hybrid DFT (HSE06) predicts that SnGeSc4Se8 (R3m) has a calculated lowest direct bandgap of 1.599 eV and a hole effective mass mh* harmonically averaged over directions of 0.722 mₑ.
HISS predicts that Ba2ThS6 (#137) has a calculated lowest direct bandgap of 2.889 eV. Experimentally, it has a band gap of 2.46 eV (optical measurement).
hybrid DFT (HSE06) predicts that K2TlPO4 (#44) has a calculated lowest direct bandgap of 5.059 eV and a hole effective mass mh* harmonically averaged over directions of 1.181 mₑ.
r2SCAN+D3(BJ) predicts that Ga7AlSe5S3 (P3m1) (+0.75% biaxial strain in the (0001) plane) has a calculated lowest direct bandgap of 1.555 eV.
DFT (LDA) gives r-BN (biaxially strained by +2% in the (0001) plane) a calculated lowest direct bandgap of 4.463 eV. In the lab, BN (hexagonal layered, P63/mmc) shows a smallest direct gap of 6.36 eV (film, 300 K, photocurrent excitation spectroscopy).
rSCAN predicts that AgTaCl6 (#148) (biaxially strained by -0.75% in the (0001) plane) has a calculated lowest direct bandgap of 2.219 eV.
hybrid DFT (HSE06) predicts that Rb2ZnO2 (#139) has a calculated lowest direct bandgap of 3.391 eV.
hybrid DFT (HSE06) predicts that Cd2Zn3S4Te (R3m) (on the lattice of Mg2Zn3S4Te) has a calculated lowest direct bandgap of 0.549 eV.
hybrid DFT (HSE06) gives Cu2ZnSiS2Se2 (Fmm2) a calculated lowest direct bandgap of 2.008 eV.
AK13 gives Ag3TeF (#146) a calculated lowest direct bandgap of 1.708 eV.
HSE06+D3(BJ) gives Rh3P3I5F (P31m) a calculated lowest direct bandgap of 0.779 eV and a hole effective mass mh* harmonically averaged over directions of 0.457 mₑ.
hybrid DFT (HSE06) gives wurtzite-stannite Cu2CdSiS4 (+0.75% strain applied along the [010] axis) a calculated lowest direct bandgap of 2.351 eV. Experimentally, unstrained Cu2CdSiS4 (orthorhombic, Pmn21) has a band gap of 2.45 eV.
DD-r2SCANH gives C18H14O2Se2 (#2) (biaxially strained by +1.5% in the (010) plane) (remark: doubtful: the k-mesh, or the interpolation on it, may be too coarse) a calculated lowest direct bandgap of 1.667 eV.
PBE0 predicts that Sc2InGaN4 (#38) (-1.2% strain applied along the [100] axis) has a calculated lowest direct bandgap of 3.820 eV.
DFT-PBEsol gives SiSn (#186) (at a pressure of 4 GPa) a calculated lowest direct bandgap of 0.244 eV.
DFT (r2SCAN) gives karrooite (MgTi2O5) (Cmcm) (+1.6% biaxial strain in the (010) plane) a calculated lowest direct bandgap of 3.304 eV. As measured, unstrained MgTi2O5 (pseudobrookite, Cmcm) has a band gap of 3.4 eV.